Computed values

| Compound | Space group | Case | Method | Remark | Result | experiment |
|---|---|---|---|---|---|---|
| V$_{5}$Mo$_{4}$Ni | P4/mmm, no. 123 | - | r2SCAN meta-GGA | - | spectral position of the reflectivity minimum 420 nm; reflectance R(λ$_{dip}$) 56 % | - |
| CaAgIn4 | Cmcm | - | r2SCAN with the coupling to phonons | - | r2SCAN Sommerfeld coefficient 5.98 mJ/(mol K²) | - |
| NaV$_{2}$Cl$_{8}$ | C2/m, no. 12 | - | r2SCAN meta-GGA | - | mean V spin magnetic moment including the spin polarization it induces 1.5 Bohr magnetons | - |
| Hf$_{2}$IrZn | P4/mmm, no. 123 | - | r2SCAN meta-GGA | - | PDOS(E$_{F}$) of hafnium 5d orbitals per eV per atom of Hf 0.56; PDOS(E$_{F}$) of iridium 5d orbitals per eV per atom of Ir 0.54; PDOS(E$_{F}$) of zinc 3d orbitals per eV per atom of Zn 0.010 | - |
| Li$_{4}$Yb(BO$_{3}$)$_{2}$ | Pnnm, no. 58 | - | r2SCAN meta-GGA | - | electric field gradient V$_{zz}$ at B 2.65 ×10²¹ V/m²; EFG asymmetry parameter η at the B site 0.09; magnitude of the B quadrupole coupling constant 2.61 MHz; highest B NQR frequency 1.30 MHz | - |
| AgCdAlTe$_{3}$ | Cm, no. 8 | - | r2SCAN+rVV10 and r2SCAN | - | electron polaron coupling constant α 0.274; electron-polaron binding energy E$_{b}$ 6.4 meV; m*$_{pol}$ (electron) 0.14 m₀; hole polaron coupling constant (Froehlich alpha) 0.755; hole polaron stabilization energy 18 meV; average ħω_LO 23 meV | - |
| MoO3 | Pna21 | interstitial H, in the growth that favours it most | r2SCAN with HSE06 band edges | further charges may be stable | E$_{form}$ (E$_{F}$ at midgap) -0.63 eV | - |
| Ni2RhPt8 | C2/m | - | r2SCAN meta-GGA | - | occupation n_3d per Ni atom 8.7; occupied Ni 3d band centre relative to E$_{F}$ -2.25 eV; occupation n_4d per Rh atom 8.2; occupied Rh 4d band centre relative to E$_{F}$ -2.63 eV; occupation n_5d per Pt atom 8.9; occupied Pt 5d band centre relative to E$_{F}$ -3.55 eV | - |
| iron monoboride | P$\bar{6}$m2, no. 187 | +1.5% [1$\bar{1}$00] uniaxial strain | HSE12s | - | average volume per atom 7.8 Å³/atom | unstrained FeB (Pnma): volume 8.23 Å³/atom (300 K, diffraction) |
| TiCo$_{3}$Ga$_{2}$ | P$\bar{3}$m1, no. 164 | - | r2SCAN meta-GGA | - | modulus of rigidity (G) 102 GPa; Young modulus 256 GPa | - |
| Na2LiRhH6 | P-3m1 | - | r2SCAN meta-GGA | - | calculated energy gap 3.32 eV | - |
| AgGa$_{5}$Al$_{6}$ | C2/m, no. 12 | - | r2SCAN meta-GGA | - | elastic stiffness constant C$_{44}$ 18.8 GPa; elastic stiffness constant C$_{55}$ 21.3 GPa; elastic stiffness constant C$_{66}$ 20.5 GPa; elastic stiffness constant C$_{15}$ -6.9 GPa; elastic stiffness constant C$_{25}$ 5.4 GPa; elastic stiffness constant C$_{35}$ -1.6 GPa | - |
| CaV$_{2}$O$_{5}$ | Pmmn, no. 59 | - | r2SCAN+U | - | largest atom-resolved magnetic moment 0.71 Bohr magnetons; saturation magnetization 0.00 T; E(lowest non-FM order) − E(FM) -15 meV per magnetic atom | - |
| BaGeSe$_{2}$ | Pmc2$_{1}$, no. 26 | - | r2SCAN and r2SCAN+rVV10 | signs depend on the cell's orientation | 51 component of the linear electro-optic tensor r 5.27 pm/V; 13 component of the linear electro-optic tensor r 2.69 pm/V; 33 component of the linear electro-optic tensor r 1.12 pm/V; 42 component of the linear electro-optic tensor r 0.90 pm/V; 23 component of the linear electro-optic tensor r 0.32 pm/V | - |
| Sc6SiTe2 | Pnma | - | r2SCAN meta-GGA | - | average Bader charge of Sc 0.97 e; average Bader charge of Si -2.57 e; average Bader charge of Te -1.64 e | - |
| ScRhTe | F$\bar{4}$3m, no. 216 | +0.75% equibiaxial strain in (001) | TPSSh | - | calculated smallest direct gap 0.923 eV; ΔE vs. the undeformed cell 1.066 meV atom⁻¹; mean in-plane stress (negative in compression) 1.372 GPa | - |